{"formula": "NaPbClF₂", "sg": "Cmcm", "xc": "r2SCAN", "energy above hull [meV/atom]": 25, "cohesive energy [eV/atom]": 3.77, "density [g/cm³]": 5.32, "formation energy with spin-orbit coupling [eV/atom]": -2.306}
{"formula": "PdGe", "sg": "P213", "observed": "PdGe (Pnma): volume 15.75 Å³/atom (diffraction)", "xc": "r2SCAN", "volume [Å³/atom]": 15.7}
{"formula": "BaSrInWO₆", "sg": "C2/c", "xc": "r²SCAN+U", "Curie Weiss temperature [K]": -4.0}
{"formula": "FeVO₃", "sg": "Pna2₁", "xc": "r2SCAN", "bulk modulus [GPa]": 169}
{"formula": "La3Ga2Ge3", "sg": "I4cm", "xc": "r2SCAN", "field gradient Vzz (Ga) [×10²¹ V/m²]": 3.83, "field gradient's asymmetry (Ga)": 0.32, "quadrupole coupling size (Ga) [MHz]": 15.8, "highest NQR line (Ga) [MHz]": 8.04}
{"formula": "CsK₄AuBi₂", "sg": "P6₃/mmc", "xc": "r²SCAN+rVV10", "energy above hull [meV/atom]": 23, "cohesive energy [eV/atom]": 2.19, "density [g/cm³]": 4.48, "formation energy with spin-orbit coupling [eV/atom]": -0.502}
{"formula": "Cs₃HfF₇", "sg": "Cm", "xc": "r2SCAN", "mean Bader charge (Cs) [e]": 0.93, "mean Bader charge (Hf) [e]": 2.90, "mean Bader charge (F) [e]": -0.81}
{"formula": "P4/nmm Ba2OTe(001) on P63/mmc MoTe2(0001)", "xc": "r²SCAN+rVV10", "work of separation [J/m²]": 0.327, "shortest distance across [Å]": 3.73, "interface dipole [eV]": -0.429}
{"formula": "(112̄0) Mg₄PtPdGe₂ surface", "sg": "P6̄m2", "case": "10.9 Å thick layer", "xc": "MS-B86bl", "remark": "doubtful", "density of states within about 0.2 eV of the Fermi level [states/eV per atom]": 0.222}
{"formula": "SbP₃O₉", "sg": "Cc", "case": "conduction electrons", "xc": "r²SCAN + spin-orbit coupling", "highest power factor over relaxation time (300 K) [×10¹⁰ W/(m K² s)]": 7.1, "highest power factor over relaxation time (600 K) [×10¹⁰ W/(m K² s)]": 12, "highest power factor over relaxation time (900 K) [×10¹⁰ W/(m K² s)]": 12}
{"formula": "La₃Te₂S", "sg": "P3̄m1", "case": "at 4 GPa", "xc": "r²SCAN+SOC", "volume [Å³/atom]": 29.5}
{"formula": "Cs₃Tl₃PbI₈", "sg": "R3̄m", "xc": "r²SCAN+rVV10", "computed least direct gap [eV]": 3.27, "computed band gap with spin-orbit coupling [eV]": 2.60}
{"formula": "WAl₁₂", "sg": "Im3̄", "xc": "r2SCAN", "mean Bader charge (W) [e]": -5.65, "mean Bader charge (Al) [e]": 0.47}
{"formula": "C₉H₁₁BrN₂O₄", "sg": "P2₁", "xc": "r²SCAN+rVV10", "nearest neighbours (H–O) [Å]": 1.00, "nearest neighbours (H–N) [Å]": 1.03, "nearest neighbours (C–H) [Å]": 1.08, "nearest neighbours (C–O) [Å]": 1.21, "nearest neighbours (O–N) [Å]": 1.23, "nearest neighbours (C–C) [Å]": 1.38}
{"formula": "ordered YCu₂Sn₀.₅Ge₁.₅", "sg": "P4̄m2", "xc": "r2SCAN", "reflectance (450 nm) [%]": 56, "reflectance (550 nm) [%]": 53, "reflectance (633 nm) [%]": 54, "reflectance (650 nm) [%]": 54}
{"formula": "Ca5Ni", "sg": "Pnma", "xc": "r2SCAN", "states at the Fermi level [per eV per atom]": 0.80}
{"formula": "Hf₃NiAl₃Si₂", "sg": "P6̄2m", "xc": "r2SCAN", "quadrupole coupling size (Ni) [MHz]": 13.2, "highest NQR line (Ni) [MHz]": 6.58, "field gradient Vzz (Al) [×10²¹ V/m²]": -1.31, "field gradient's asymmetry (Al)": 0.51, "quadrupole coupling size (Al) [MHz]": 4.66, "highest NQR line (Al) [MHz]": 1.34}
{"formula": "NiRh6Zn", "sg": "C2/m", "xc": "r2SCAN", "electrons per atom (filled shells, Ni 3d)": 8.7, "band centre from the Fermi level (filled shells, Ni 3d) [eV]": -2.17, "electrons per atom (filled shells, Rh 4d)": 8.3, "band centre from the Fermi level (filled shells, Rh 4d) [eV]": -2.92, "electrons per atom (filled shells, Zn 3d)": 10, "band centre from the Fermi level (filled shells, Zn 3d) [eV]": -7.18}
{"formula": "K4U3S10", "sg": "I4mm", "xc": "r²SCAN+rVV10", "spin polarisation at Fermi level [%]": -26}
{"formula": "film of CsAu(110) on MoSe₂(0001)", "xc": "r²SCAN+rVV10", "work of separation [J/m²]": 0.37, "shortest distance across [Å]": 3.43, "interface dipole [eV]": -0.92}
{"formula": "Li₂GeSe₂Te", "sg": "Imm2", "case": "+3% (001) biaxial strain, out-of-plane dimension fixed", "xc": "HISS+SOC", "computed band gap [eV]": 1.83}
{"formula": "Ba₈La₄Cu₁₂O₂₇", "sg": "C2/m", "xc": "r2SCAN", "computed band gap [eV]": 0.00}
{"formula": "K2ZrH6", "sg": "P-62m", "xc": "r2SCAN", "density [g/cm³]": 2.519, "mean distance to the nearest neighbour [Å]": 2.160, "lattice constant a [Å]": 6.349, "lattice constant c [Å]": 3.313, "mean distance from the Zr site to its 9 nearest neighbours [Å]": 2.044}
{"formula": "BaCa₆Mg", "sg": "R3̄m", "xc": "r2SCAN", "bulk modulus [GPa]": 16}